When In₄Al₂AsP₅ (space group P3m1) is calculated with PBEsol (remark: without LO-TO splitting), the highest-frequency Γ mode without LO–TO splitting is 443 1/cm.
We ran r2SCAN with HSE06 band edges on Mo replacing vanadium (Mo_{V}) in V₂O₃(SeO₄)₂ (space group C2/c) and found that its ZPL position for hole capture by a center of charge 0 is 2.85 eV, its structural relaxation energy after a defect of charge 0 captures a hole is 0.58 eV, its average phonon energy ⟨ħω⟩ for hole trapping at a defect of charge 0 is 96 meV, its Huang–Rhys factor (lower bound) for hole capture in the 0 charge state is 6.0 and its emission maximum assuming radiative hole capture by a center of charge 0 is 2.27 eV.
We ran r2SCAN+rVV10 on a randomly substituted solid solution of CdSn(As₁₋ₓPₓ)₂ (x = 0.75) (space group I4̄2d) and found that its heat of mixing is 2.5 meV/atom, its symmetric Margules parameter W is 0.026 eV per shared site, its mass density is 5.06 g/cm3 and its excess volume relative to Vegard's law is -0.1 %.
We ran r²SCAN on Y₅Pt₂ (space group C2/c) and found that its C46 is -0.9 GPa.
We ran r²SCAN on Ba2EuB6O12 (space group R-3) and found that its hull distance is 4 meV/atom, its cohesive energy is 6.58 eV per atom and its mass density is 4.09 g/cm3.
We ran TM on Ti₃HfC₄ (space group Cmmm) (-3% biaxial strain in the (001) plane) and found that its electronic density of states near the Fermi level (within about 0.2 eV) is 0.144 states/eV per atom, its energy relative to the unstrained structure is 36.55 meV/atom and its mean biaxial stress (tension positive) is -19.06 GPa.
We ran r²SCAN on Sc₄NiAg₃ (space group P4/mmm) and found that its average volume per atom is 18.8 Å^3/atom.
We ran r2SCAN+rVV10 on Ge₄₄In₁₁Se₂₆Te₁₉ glass (remark: a learned potential made the glass) and found that its harmonic vibrational heat capacity per unit mass at 500 K is 0.275 kJ/(kg K) and its harmonic vibrational heat capacity per unit mass at 600 K is 0.276 kJ/(kg K).
We ran r²SCAN on Cs₂TlAs (010) (space group Amm2) (8.4 Å film) and found that its valence band maximum below the vacuum level is 2.43 eV.
When a neutral Ru-on-Se antisite in RuSe2 (space group Pa-3) (24-atom cell) is calculated with r²SCAN, the total magnetic moment per cell is 2 μB and the maximum local spin moment is 1.252 μB.
We ran r2SCAN+U on CaTiF₅ (001) (space group C2/c) (half a plane of CaF termination above F) and found that its displacement of surface fluorine atoms away from the middle of the slab is -0.15 Å and its displacement of surface calcium atoms away from the middle of the slab is -1.30 Å.
We ran Boltzmann transport at a constant relaxation time (r2SCAN's bands fitted to HSE06's, with spin-orbit coupling) on Bi₂Te₃ (bismuth telluride) (space group P3̄m1) (temperature: 600, bands: hse06, doping: 19) and found that its Seebeck coefficient at 600 K and a hole concentration of 10¹⁹ cm⁻³ in the constant relaxation time approximation is 36 μV/K, its conductivity effective mass m*c for 10¹⁹ cm⁻³ p-type doping at 600 K is 0.44 m0, its Fermi surface complexity factor at a hole concentration of 10¹⁹ cm⁻³ and 600 K is 3.0, its maximum p-type power factor at 600 K (τ = 10 fs) is 18.2 μW/(cm K²), its maximum p-type power factor along the best axis at 600 K (τ = 10 fs) is 25.9 μW/(cm K²) and its best-to-worst-axis S²σ ratio at 600 K, at the hole concentration that maximizes the best-axis S²σ is 1.1.
We ran r2SCAN+U on NiTeO₄ (space group Imma) (at 300 K) and found that its κ-weighted median phonon group velocity for transport along the least conductive direction is 2.2 km/s and its median relaxation time τ of the heat carriers in the most thermally resistive direction is 17 ps.
When Pd₂Au₃Sn₂ (110) (space group C2/m) (9.8 Å film) is calculated with PBEsol, the surface energy σ is 0.92 J/m2.
When BaZn₂ (110) (space group C2/c) (Ba termination above Zn) is calculated with r²SCAN, the surface energy σ is 0.42 J/m2.
Measurements on TaSi2 (P6422) find a shear modulus of 151 GPa (295 K, resonant ultrasound spectroscopy) and a Young's modulus of 359 GPa (295 K, resonant ultrasound spectroscopy). When C40 TaSi2 (space group P6422) is calculated with r²SCAN, the elastic shear modulus is 157 GPa and the Young modulus is 373 GPa.
We ran HSE06 on BaSr₃Er₂Nb₂O₁₂ (space group Cm) (remark: 4f levels left out) and found that its calculated fundamental gap including spin–orbit effects is 4.76 eV.
When HfTaCr₄ (space group F4̄3m) is calculated with r²SCAN, the elastic shear modulus is 89.1 GPa, the Young modulus is 237 GPa, the Poisson's ratio is 0.33, the mass density is 11.1 g/cm3, the bulk modulus is 231 GPa and the universal anisotropy index A^U is 0.06.
We ran HSE06 on Cu₆CrO₈ (space group Fm3̄m) and found that its size of the largest magnetic moment inside any chromium atomic sphere is 2.11 μB, its size of the largest magnetic moment inside any copper atomic sphere is 0.69 μB and its size of the largest magnetic moment inside any oxygen atomic sphere is 0.12 μB.
When CsUCl₆ (space group R3̄m) is calculated with HSE06, the size of the largest magnetic moment inside any uranium atomic sphere is 1.06 μB.
We ran HISS+SOC on NaBiHf₂O₆ (space group Imm2) (+1% uniaxial strain along [001]) and found that its calculated energy band gap is 4.56 eV.
We ran PET-OMat-S (machine-learned potential) on La₂Ag₂SiGa (space group P3m1) and found that its softest optical mode frequency at q = 0 (negative if unstable) is 53.42 1/cm.
When Na4Zr3S8 (space group R-3m) is calculated with r²SCAN, the hull distance is 59 meV/atom, the cohesive energy is 4.67 eV per atom and the mass density is 2.92 g/cm3.
When free carriers (electrons) in La₅GaSe₈ (space group I4̄) is calculated with HSE06 + SOC, the (S²σ/τ)_max at room temperature is 5.8 ×10¹⁰ W/(m K² s), the (S²σ/τ)_max at T = 600 K is 20 ×10¹⁰ W/(m K² s) and the (S²σ/τ)_max at T = 900 K is 35 ×10¹⁰ W/(m K² s).
When HfVPd14 (space group P4/mmm) is calculated with r²SCAN, the minimum V–Pd interatomic distance is 2.73 Å, the Pd–Pd nearest-neighbor distance is 2.74 Å and the minimum Hf–Pd interatomic distance is 2.76 Å.
We ran harmonic phonons in HSE06 (as a correction to r2SCAN's) on CaZr₅O₁₁ (space group Cmcm) and found that its minimum Γ-point optical mode frequency with the HSE06 hybrid functional (imaginary modes negative) is 47 1/cm, its highest Γ-point phonon frequency without LO-TO splitting (HSE06) is 852 1/cm, its HSE06-calculated lowest vibrational frequency among modes that double the unit cell (negative for an unstable mode) is 28 1/cm, its largest imaginary phonon frequency (HSE06, given as negative, 0 if none) is 0 1/cm, its highest HSE06 phonon frequency is 861 1/cm and its mean phonon wavenumber at the HSE06 level is 349 1/cm.
When NaAcPo₂ (space group R3̄m) is calculated with r2SCAN+rVV10, the electron effective mass in the ab plane is 0.41 m0 and the electron effective mass along c is 0.50 m0.
We ran PBEsol on breithauptite (nickel antimonide) (elements: metals) (remark: another defect is cheaper) and found that its lowest energy change on exchanging the positions of two dissimilar atoms is 4.49 eV.
When CuInSnS₄ thiospinel (space group Imma) is calculated with phonons at Γ and the response to a field (r2SCAN), the zero-frequency dielectric constant ε(0) given to AMSET is 14.1 and the polar phonon effective energy ħω_eff is 32 meV.
When HfRuP (space group P-62m) is calculated with r²SCAN, the Vzz(Hf) is -10.9 ×10²¹ V/m², the Hf quadrupolar asymmetry parameter ηQ is 0.53, the magnitude of the Hf quadrupole coupling constant is 889 MHz, the maximum hafnium nuclear quadrupole resonance (NQR) frequency is 185 MHz, the Vzz(Ru) is -4.58 ×10²¹ V/m² and the Ru quadrupolar asymmetry parameter ηQ is 0.60.
When MgCo₄Sn₆ (space group I4̄2m) is calculated with r²SCAN, the C11 is 199 GPa, the C12 is 53.0 GPa, the C13 is 73.4 GPa, the C33 is 202 GPa, the C44 is 70.8 GPa and the C66 is 37.0 GPa.
When BaGaAlSe₄ (210) (space group P4/nbm) (BaSe (out of BaGaAlSe₂) termination above Se, GaAlSe (out of BaGaAlSe₂) and Se) is calculated with r2SCAN+rVV10, the occupied surface-state level above the bulk VBM is 0.10 eV and the mean of the two principal surface stresses (tension positive) is 0.1 N/m.